wolframite-type InVO$_4$ (space group P2/c), +0.75% (100) biaxial strain by PBEsol (remark: without LO-TO splitting) -> top zone-centre optical mode 801 cm^-1 [measured: unstrained InVO4 (Cmcm): highest zone-centre phonon = 918 cm⁻¹ (Raman)]
trigonal VMo$_2$S$_5$Se (space group P3m1), cell parameters taken from WMo$_2$S$_5$Se by r2SCAN+D3(BJ) (remark: without LO-TO splitting) -> top zone-centre optical mode 469 cm^-1
trigonal Ag$_3$Mg$_2$SbO$_6$ (space group P3$_1$12) by r²SCAN (remark: without LO-TO splitting) -> top zone-centre optical mode 717 cm^-1
rhombohedral Ba$_2$AuAs (space group R3m) by PET-OMAD-S (machine-learned potential) (remark: without LO-TO splitting) -> top zone-centre optical mode 136 cm^-1